Computed values

Formula & Symmetry & System & Functional & Remark & Result & observed \\
\hline
Mo-Co compound MoCo₂ & Immm & (001)-plane biaxial strain: +3%, cell clamped out of plane & r²SCAN+rVV10 & - & density of electronic states g(E) within roughly 0.2 eV on either side of the Fermi level 0.741 states/eV per atom; average electron speed at the Fermi level 3.621 10⁵ m/s; DOS spin polarization near EF -29.97 %; highest spin moment of any atom 1.540 μ_B & - \\
Ni-Pt-Zn compound Ni₂Pt₃Zn₄ & C2/m & - & r2SCAN meta-GGA & - & E_form -0.4 eV per atom & - \\
BaF₂ (barium fluoride) & P4/nmm & under uniaxial strain of -1.5% in the [110] direction & DFT (PBEsol) & - & atomic volume 18 Å3/atom & unstrained BaF2 (Fm-3m): volume 19.86 Å³/atom (diffraction) \\
LaMn7O12 & Im-3 & - & r2SCAN meta-GGA & - & bulk elastic modulus 208 GPa & LaMn7O12 (C2/m): bulk modulus 164.2 GPa (powder, 295 K, synchrotron XRD in a diamond-anvil cell with helium) \\
SrBiCuSe₃ (strontium bismuth copper selenide) & P2₁/m & - & r²SCAN+rVV10 & - & mean atoms-in-molecules (AIM) charge on Sr 1.51 e; mean atoms-in-molecules (AIM) charge on Bi 1.22 e; mean atoms-in-molecules (AIM) charge on Cu 0.30 e; mean atoms-in-molecules (AIM) charge on Se -1.01 e & - \\
La-Ga compound La₂Ga & Immm & - & r2SCAN meta-GGA & - & electric field gradient Vzz at La 14.1 ×10²¹ V/m²; (Vxx − Vyy)/Vzz at the La site 0.41; absolute value of the nuclear quadrupole coupling constant of lanthanum 70.1 MHz; highest zero-field quadrupole resonance frequency of the La nuclei 14.8 MHz; electric field gradient Vzz at Ga 5.38 ×10²¹ V/m²; (Vxx − Vyy)/Vzz at the Ga site 0.68 & - \\
Ca-Au-Sn compound CaAu₂Sn & Fm-3m & Mössbauer signal from 119Sn nuclei & r2SCAN meta-GGA & - & chemical isomer shift of tin relative to SnO₂ or CaSnO₃ 2.25 mm/s; nuclear quadrupole splitting of Sn 0.00 mm/s & - \\
Hg & P6/mmm & - & r2SCAN meta-GGA & - & Fermi-level density of states 0.15 per eV per atom & - \\
ordered Y₃SiTe₁.₅S₀.₅ & C2/m & - & r²SCAN+rVV10 & - & nearest-neighbour Y–Si distance 2.79 angstrom; nearest-neighbour Y–S distance 2.85 angstrom; nearest-neighbour Y–Te distance 3.11 angstrom & - \\
La₄SbSeS₂ & P2/m & - & r²SCAN+rVV10 & - & E_form -2.2 eV per atom & - \\
MgY2 & I4/mmm & - & r2SCAN meta-GGA & - & calculated density 3.765 g/cc; mean nearest-neighbour (NN) spacing 3.282 angstrom; a-axis lattice constant 3.757 angstrom; unit cell dimension c 12.63 angstrom; average distance from the Y site to its 14 nearest neighbors 3.635 angstrom & - \\
FrAg₃S₂ (francium silver sulfide) & P-3m1 & - & r²SCAN+rVV10 shifted to the HSE06 gap & - & long-wavelength refractive index 2.22; high-frequency dielectric constant 4.91; n at 589 nm 2.36; birefringence in the long-wavelength limit 0.115; Δn at 589 nm 0.176; Abbe number 11 & - \\
InHg₇S₆Cl₅ & P-1 & - & HSE06, corrected for spin-orbit coupling & - & calculated direct band gap 2.59 eV & - \\
Mn-Fe-Al compound MnFe₃Al₄ & P4/mmm & (103) slab & r2SCAN meta-GGA & - & work function Φ 4.5 eV & - \\
hexagonal BiRb₃ & - & - & HSE06 + spin-orbit coupling & - & equilibrium electron-hole pair density of the undoped crystal at 300 K 6.2e+18 per cm³; equilibrium electron-hole pair density of the undoped crystal at 600 K 2.2e+19 per cm³; equilibrium electron-hole pair density of the undoped crystal at 900 K 4.6e+19 per cm³ & - \\
Rb-Na-Bi compound RbNa₂Bi & Fm-3m & - & PET-MAD-S 1.6 (machine-learned potential) & - & E_form -0.5 eV per atom & - \\
CuNiPt₂O₆ (copper nickel platinum oxide) & Cmmm & - & r²SCAN+U & - & Neel temperature 50 K; mean-field ordering temperature 83 K; ΘCW -85 K; total magnon bandwidth W_mag 46 meV; fastest spin-wave speed 19 km/s; lowest magnon velocity 12 km/s & - \\
Ge₂As₂Te₅ & P-3m1 & under uniaxial strain of -2.25% in the [11-20] direction & HSE06 hybrid DFT & doubtful & calculated Eg^dir 0.556 eV & - \\
Bi$_3$IrO$_7$ & P$\bar{1}$ & Bi and Ir on each other's sites, charge: 0 & r2SCAN meta-GGA & - & energy required to interchange two atoms on nearby lattice sites 1.86 eV & - \\
Rb₂RuBr₆ (rubidium ruthenium bromide) & Fm-3m & - & DFT (PBEsol) & - & density of electronic states g(E) within roughly 0.2 eV on either side of the Fermi level 0.599 states/eV per atom; DOS spin polarization near EF -99.66 %; GH 6.60 GPa; Young's modulus (Voigt–Reuss–Hill average) 17.16 GPa; single-crystal elastic constant C11 20.01 GPa; single-crystal elastic constant C12 11.40 GPa & - \\
KCO₂H & Cmcm & (100)-plane biaxial strain: +2%, cell clamped out of plane & r2SCAN meta-GGA & - & me* 1.94 m0 & - \\
Mg-Pt-Ga compound Mg₂PtGa₈ & P4/mmm & - & r2SCAN meta-GGA & - & C_abs/V of a small sphere in water (400–700 nm) 7.1 μm²/μm³; C_abs/V of a small sphere in water (700–1350 nm) 2.0 μm²/μm³ & - \\
U₂NaO₂Br₆ & Immm & - & HSE06 hybrid DFT & - & calculated direct band gap 1.41 eV & - \\
Ti₄SiPN₂ & P-6m2 & - & r2SCAN meta-GGA & - & lightness in the CIE L*a*b* color space 81; a* -2; b* coordinate in CIELAB colour space 5; C* (CIELAB color) 5 & - \\